- Zn0.5Pd0.5Cu (Pm-3m, cubic), random substitutional alloy: DFT (r2SCAN) (remark: The cell didn't keep the structure that is given, since its atoms lie 0.38 Å (rms) from their sites and it was strained by 12%, so its values are those of a distorted form) mixing enthalpy ΔH_mix -72.1 meV/atom, interaction parameter of mixing Ω_mix -0.577 eV per shared site, mass density 9.66 g/cc, volume in excess of the Vegard's law prediction 2.1 %
- LaCoNb2O7Br (P4/mmm, tetragonal): PET-OMat-S (machine-learned potential) c44 25.27 GPa, Poisson's ratio (Hill) 0.342, polycrystalline longitudinal sound velocity 6.151 km/s, aggregate shear-wave velocity VS 3.018 km/s, Debye temperature derived from elastic moduli 404.8 K
- Mg2CuIn (Cmmm): r2SCAN+rVV10 density of states N(E) averaged over approximately EF ± 0.2 eV 0.270 states/eV per atom, Fermi velocity averaged over the Fermi surface 10.54 10⁵ m/s
- GdRhSi3 (I4mm): DFT (r2SCAN) G-modulus 61.7 GPa, tensile modulus 160 GPa, Poisson's ratio σ 0.29, mass density 6.73 g/cc, bulk modulus (K) 128 GPa, universal anisotropy index A^U 0.06
- Ba2Ag7Ga2 (C2/m): DFT (r2SCAN) minimum Ag–Ga interatomic distance 2.57 angstrom, minimum Ba–Ag interatomic distance 3.51 angstrom
- Al6Ge5 (R-3c, rhombohedral): evGW0 theoretical band gap 0.87 eV
- AlP(110) (F-43m)/Sb2Te3(0001) (R-3m) stack: r2SCAN+rVV10 with HSE06 band edges VBM of AlP relative to Sb2Te3 -0.674 eV, CBM of AlP relative to Sb2Te3 1.38 eV
- Fe13Ni3 (Amm2): DFT (r2SCAN) plasma frequency ωp 5.91 eV, √⟨v_F²⟩ 4.82 ×10⁵ m/s, ρ0λ product 11.2 ×10⁻¹⁶ Ω m², min. plasma freq. 5.89 eV, largest intraband plasma frequency 5.93 eV, ρλ product along the best axis 11.1 ×10⁻¹⁶ Ω m²
- ScRh2Sn (Fm-3m, cubic): DFT (r2SCAN) atomic volume 16.4 Å^3/atom
- C16H11BrO2 (P-1, triclinic): r2SCAN+rVV10 atomic volume 10.1 Å^3/atom
- Ba2UVS6 (Fm-3m): DFT (r2SCAN) μ_0M_s 0.14 T, spin polarisation P(EF) 100 %
- Y2PdGa6 (Fm-3m, cubic): DFT (r2SCAN) Y 4d partial density of states at the Fermi level per eV per Y atom 0.39, Pd 4d partial density of states at the Fermi level per eV per Pd atom 0.14, Ga 4s partial density of states at the Fermi level per eV per Ga atom 0.046, Ga 4p partial density of states at the Fermi level per eV per Ga atom 0.14
- layered lithium cobalt oxide (R-3m, rhombohedral): DFT-PBEsol atomic volume 7.9 Å^3/atom [observed: volume = 8.06 Å³/atom (diffraction)]
- LaNiPtGa2 (P4/nmm, tetragonal): DFT (r2SCAN) interband part of Im ε(ω) at a photon energy of 3 eV 11, interband part of Im ε(ω) at a photon energy of 5 eV 8.1
- Ba2AgAu3Zn4 (P-4m2, tetragonal): DFT (r2SCAN) n(Zn 3d) per atom summed over filled states 10, normalized first moment of the occupied Zn 3d projected density of states about EF -7.51 eV
- CuPt-ordered GaAlAs2 (R3m, rhombohedral): DFT (r2SCAN) F_vib including zero-point energy at 50 K 39 meV/atom, F_vib including zero-point energy at 100 K 36 meV/atom, F_vib including zero-point energy at 200 K 20 meV/atom, F_vib including zero-point energy at 298 K -6 meV/atom, F_vib including zero-point energy at 600 K -126 meV/atom, F_vib including zero-point energy at 1000 K -345 meV/atom